Computed values

1. C8H9NS (P21/c): r2SCAN+rVV10 volume 10 Å³ per atom
2. TaW2 (Cmcm): r²SCAN volume 16 Å³ per atom
3. Sr4GeSI2 (P2/m): PET-OMat-S (machine-learned potential) volume 36 Å³ per atom
4. Zn4SeS2Te (Cm): GGA-PBEsol volume 22 Å³ per atom
5. LaRu2GeP (I4mm): GGA-PBEsol volume 17 Å³ per atom
6. SbSe2 (C2/m), biaxially strained by -2% in the (001) plane: r2SCAN+D3(BJ) volume 27 Å³ per atom
7. BeMnAl2O6 (Pnma): HSE06 volume 8 Å³ per atom
8. Cu4ZrMg3 (R-3m): r²SCAN volume 16 Å³ per atom
9. Mo2HfN (P4/nmm): HSE12s volume 14 Å³ per atom
10. Sr2Rh4Ge3Sb (P-4m2): r²SCAN volume 20 Å³ per atom
11. Zn2Cu4MnMg (P4/mmm), biaxially strained by -1.5% in the (100) plane: r²SCAN volume 13 Å³ per atom
12. MgScTiCSn (Pmmm), +2.25% [010] uniaxial strain: SOGGA volume 17 Å³ per atom
13. TaPt8 (I4/mmm), -0.8% uniaxial strain along [100]: r²SCAN volume 15 Å³ per atom
14. AlTaSc (P4/nmm): r²SCAN volume 20 Å³ per atom
15. Ru2N (R-3m), at 8 GPa: HSE06 volume 11 Å³ per atom
16. PtNi4Y (F-43m): r²SCAN volume 14 Å³ per atom
17. SrRu2Ga3 (P6/mmm): PET-MAD-S 1.6 (machine-learned potential) volume 18 Å³ per atom
18. SrNpF6 (Fm-3m): r2SCAN+U volume 24 Å³ per atom
19. GeSnS3Te (P3m1), biaxially strained by -1% in the (0001) plane: r2SCAN+D3(BJ) volume 23 Å³ per atom
20. Ca2BaBr6 (P-31m): r²SCAN volume 37 Å³ per atom
21. Pd4YSr2Ge3 (P-4m2): r²SCAN volume 21 Å³ per atom
22. Ga2AlPN2 (P3m1): GGA-PBEsol volume 14 Å³ per atom
23. Ba12Rh5Ag (C2/m): r2SCAN+rVV10 volume 43 Å³ per atom
24. Cu2Ni8Co (C2/m): r²SCAN volume 11 Å³ per atom
25. Cd3As2O8 (P21/c): r2SCAN+rVV10 volume 14 Å³ per atom [observed: volume 13.91 Å³/atom (diffraction)]
26. ordered Mg0.5Cd0.5S (Pm): BLYP volume 28 Å³ per atom
27. AuCs4I2Cl (P-1): GGA-PBEsol volume 50 Å³ per atom
28. NiPd2Sn2Co3 (P-4m2): r²SCAN volume 14 Å³ per atom
29. Cu3Na3O4 (C2/m): r2SCAN+U volume 12 Å³ per atom
30. Pd5Rh3 (I-4m2): r²SCAN volume 15 Å³ per atom
31. NbCuO3 (C2/m): HSE06 volume 14 Å³ per atom [observed: volume 13.54 Å³/atom (diffraction)]
32. Ti3Pd5 (P4/mmm), at 10 GPa: HSE06 volume 15 Å³ per atom